DFT results

Cs2PbCl2At2 (I4/mmm, No. 139)
functional: HSE06
remark: without LO-TO splitting
highest Γ-point phonon frequency: 100 1/cm

LaSn (Cmcm, No. 63)
functional: PBEsol + spin-orbit coupling
Tc (μ* = 0.10): 0.00 K
Tc (μ* = 0.16): 0.00 K

Zr2Co3Ru (P6_3/mmc, No. 194), 99Ru Mössbauer spectrum
functional: r²SCAN
η of the EFG at Ru: 0.00

Fd-3m YRh2(111) on Pm-3m TbHg(111), fit 2
functional: r2SCAN+rVV10
interface separation energy: 3.94 J m⁻²
shortest interatomic distance across the interface: 2.73 Å
junction contact potential: 0.619 eV

Li2PtH4 (I4/mmm, No. 139)
functional: r²SCAN
net magnetic moment μ: 0.0 Bohr magnetons per atom

Zr2NTe (P63/mmc)
functional: HSE06
density of states N(E) averaged over approximately EF ± 0.2 eV: 0.332 states/eV per atom

Pt3Te4(0001)/yttrium tetraboride (100) interface
functional: r2SCAN+rVV10
interface separation energy: 1.78 J m⁻²
shortest interatomic distance across the interface: 2.21 Å
junction contact potential: 0.963 eV

Mg2HgZn2Se5 (I-4m2, No. 119)
functional: Boltzmann equation in r2SCAN+rVV10
r2SCAN BTE coherent share of κ_lat at room temperature: 4.34 %
κL anisotropy (max/min) at room temperature from the r²SCAN phonon BTE: 3.38
lattice contribution to the thermal conductivity along the least conducting axis at room temperature, calculated by solving the BTE with the r²SCAN functional: 0.96 W/m-K
average frequency-normalised phonon linewidth at room temperature (Boltzmann transport, r2SCAN): 2.77 %
average lattice thermal conductivity at room temperature (r2SCAN+rVV10): 2.5 W/m-K

HfTi2V6Mn3 (Immm)
functional: AM05
remark: doubtful: it includes the strain energy of another functional's geometry
formation energy from the elements: -0.1 eV/atom

WRh7 (Fm-3m)
functional: GFN1-xTB (tight binding)
bulk modulus B: 213 GPa

CdSnSbP (I2_12_12_1, No. 24), electrons
functional: r2SCAN + spin-orbit coupling
remark: The undoped crystal's own electrons and holes change the coefficient by 10 μV/K or more up to 10¹⁸ per cm³ at 600 K and up to 10¹⁹ at 900 K, and the second set's often at heavier doping and lower temperature too. Those values hang on the gap, and on giving electrons and holes the same relaxation time. r2SCAN usually makes a gap too narrow. HSE06 gives these bands a gap of 0.28 eV
(PF/τ)_max (300 K): 3.0 ×10¹⁰ W/(m K² s)
(PF/τ)_max (600 K): 11 ×10¹⁰ W/(m K² s)
(PF/τ)_max (900 K): 22 ×10¹⁰ W/(m K² s)

zinc-blende BeS (F-43m), -1% uniaxial strain along [001]
functional: HSE06+BSE
spectral position of the lowest-energy bright exciton: 6.351 eV
RI at 589 nm (incl. excitons): 2.502

IrCuZn2 (P4/mmm)
functional: r²SCAN
total DOS at the Fermi energy calculated with SOC: 0.25 per eV per atom
cohesion energy calculated with SO coupling: 3.53 eV/atom

Ru3RhSn8 (P422, No. 89), +2% equibiaxial strain in (100)
functional: MACE-MPA-0 (machine-learned potential)
lowest zone-center optical phonon frequency (negative if imaginary): 56.47 1/cm

LaRuGeSi2 (I4mm)
functional: r²SCAN
interband ε2 at 3 eV: 15
interband ε2 at 5 eV: 11

Ca6Ga2N (Fm-3m, No. 225)
functional: r²SCAN
energy of the lowest-lying plasmon: 1.09 eV
width Δ(ħω) of the transparency band above the plasmon: 0.00 eV
solar absorptivity of the opaque material: 56 %
visible transmittance T_vis at a film thickness of 10 nm: 36 %
average interband ε₂ between 800 and 2500 nm: 4.2

HfSn3S3Se5 (P3m1), +0.5% uniaxial strain along [11-20]
functional: r2SCAN+D3(BJ)
lowest zone-center optical phonon frequency (negative if imaginary): 14.43 1/cm

ferroelectric LiNbO3
functional: r²SCAN
shear elastic modulus: 67 GPa
Young's modulus: 169 GPa
experiment: shear modulus 68 GPa, Young's modulus 170 GPa

Sc2PtZn (P4/mmm)
functional: r²SCAN
bulk modulus B: 116 GPa

amorphous In61Zn24W15 oxide
functional: r2SCAN+rVV10
remark: a learned potential made the glass; this method failed its lab check; its conductivities tend to be low
100 K thermal conductivity by the Allen-Feldman (AF) method: 0.427 W/m-K
150 K thermal conductivity by the Allen-Feldman (AF) method: 0.552 W/m-K
200 K thermal conductivity by the Allen-Feldman (AF) method: 0.637 W/m-K
250 K thermal conductivity by the Allen-Feldman (AF) method: 0.694 W/m-K
400 K thermal conductivity by the Allen-Feldman (AF) method: 0.782 W/m-K
500 K thermal conductivity by the Allen-Feldman (AF) method: 0.808 W/m-K

cadmium contact on c-BN(001)
functional: r²SCAN
interfacial energy γ: 5.06 J m⁻²

Ti2TaPt5 (Ibam, No. 72)
functional: r²SCAN
interband ε2 at 3 eV: 24
interband ε2 at 5 eV: 12

GaSnSbO6 (P-31c, No. 163)
functional: r²SCAN
conduction-band effective mass: 0.22 m_0

Cr5Al (Cmmm, No. 65)
functional: r²SCAN
first-neighbor distance r(Cr–Cr): 2.50 Å
dNN(Cr–Al): 2.59 Å

LuCr2AlO6 (R3, No. 146)
functional: MACE-MPA-0+D3(BJ) (machine-learned potential)
remark: without LO-TO splitting
highest Γ-point phonon frequency: 723 1/cm

TiTaCAs (P-6m2, No. 187)
functional: r²SCAN
centroid of the occupied As 4s PDOS (EF = 0): -11.65 eV
per-atom electron population of the occupied As(4p) states: 3.7
centroid of the occupied As 4p PDOS (EF = 0): -3.76 eV

triclinic double perovskite Sr2MgMoO6, Se incorporated on the O sublattice (Se_{O}) (site 1 of 3), substitution level 1/18
functional: HSE06
computed maximum gap around the Fermi energy: 2.518 eV
computed ε(lowest unoccupied) − ε(highest occupied): 2.518 eV
experiment: undoped Sr2MgMoO6 (P-1): optical gap 2.7 eV (at room temperature, from the onset of optical absorption)

AuSnIrSe3 (Cmcm, No. 63)
functional: r²SCAN
per-atom electron population of the occupied Au(5d) states: 9.6
centroid of the occupied Au 5d PDOS (EF = 0): -4.13 eV
per-atom electron population of the occupied Sn(5s) states: 1.6
centroid of the occupied Sn 5s PDOS (EF = 0): -6.93 eV
per-atom electron population of the occupied Sn(5p) states: 2.2
per-atom electron population of the occupied Ir(5d) states: 7.7

C12H16N6Zn (Fddd, No. 70)
functional: r2SCAN+rVV10
energy above hull (E_hull): 150 meV/atom
cohesive energy Ec: 4.67 eV/atom
crystallographic density Dx: 1.61 g cm⁻³

ReO2F3 (P2_1/c, No. 14), electrons
functional: r2SCAN + spin-orbit coupling
remark: The electrons are so heavy that they may hop rather than move in bands, which the calculation assumes
(PF/τ)_max (900 K): 2.7 ×10¹⁰ W/(m K² s)

Sc8Ni2Ru (C2/m)
functional: r²SCAN
formation energy from the elements: -0.3 eV/atom

LaAuAsO (P4/nmm)
functional: r²SCAN
per-atom electron population of the occupied La(5d) states: 1.4
centroid of the occupied La 5d PDOS (EF = 0): -3.89 eV
per-atom electron population of the occupied La(4f) states: 0.2
centroid of the occupied La 4f PDOS (EF = 0): -2.83 eV
per-atom electron population of the occupied Au(5d) states: 9.6
centroid of the occupied Au 5d PDOS (EF = 0): -4.65 eV